Simulation summary

According to DFT-PBEsol, BaSr5Ni2O8 [C2] has a shear modulus (Hill average) of 46.76 GPa, a Young's modulus (Hill average) of 119.6 GPa, a highest zone-centre vibration of the computed cell of 631.6 cm⁻¹, a largest spin moment on one atom of 1.238 μB, an energy of mixing from Ba3NiO4 and Sr3NiO4 in the R-3c structure of 9.940 meV/atom and a Poisson's ratio (Hill average) of 0.279.
According to DFT-r2SCAN, NdCu2Ge2 [I4/mmm] has a quadrupole coupling size (Ge) of 31.9 MHz and a highest NQR line (Ge) of 5.31 MHz.
According to r²SCAN shifted to the HSE06 gap, Sr3In2(PO4)4 [P2_1/c] has a refractive index at long wavelengths of 1.66, an electronic permittivity of 2.74, a refractive index at 589 nm of 1.67, a birefringence at long wavelengths of 0.003, a birefringence at 589 nm of 0.002 and a Abbe number of 69.
At the DFT-r2SCAN level, ZrTaAl2 [Pnma] shows an electrons per atom (filled shells, Zr 4d) of 3.1, a band centre from the Fermi level (filled shells, Zr 4d) of -1.70 eV, an electrons per atom (filled shells, Ta 5d) of 4.1, a band centre from the Fermi level (filled shells, Ta 5d) of -1.54 eV, an electrons per atom (filled shells, Al 3p) of 2.3 and a band centre from the Fermi level (filled shells, Al 3p) of -2.84 eV.
At the r²SCAN and HSE06 level, ZnCr2Se4 [Fd-3m] shows an electronic permittivity of 8.84, an ionic permittivity of 2.37, a refractive index of 2.97, a birefringence of 0.000, a reflectance below the gap of 0.247 and an electronic polarisability of 25.2 Å³ per formula unit. In experiments on it, the electronic permittivity is 8 (cubic normal spinel, single crystal, 295 K, Lorentz fit of infrared reflectivity up to 5000 cm-1).
At the r²SCAN+rVV10 shifted to the HSE06 gap level, C12H12O7 [P-1] shows an onset of direct absorption at 1 per μm of 4.13 eV, a calculated onset above band gap of 0.00 eV, an onset of direct absorption at 10 per μm of 4.15 eV, a direct absorption at 589 nm of 0.00 per μm and an efficiency of an ideal solar cell 0.5 μm thick by direct absorption of 0.0 %.
According to DFT-r2SCAN, PtIn4 [I4/mmm] has a formation energy of -0.33 eV per atom.
According to a dielectric-dependent hybrid+SOC, the SrTiO3/KTaO3 heterojunction, (001) orientation, at the in-plane lattice constant of CaHfO3 has a hole barrier from the first layer into the second of 0.401 eV, a calculated first layer's gap of 3.372 eV and a calculated second layer's gap of 3.776 eV.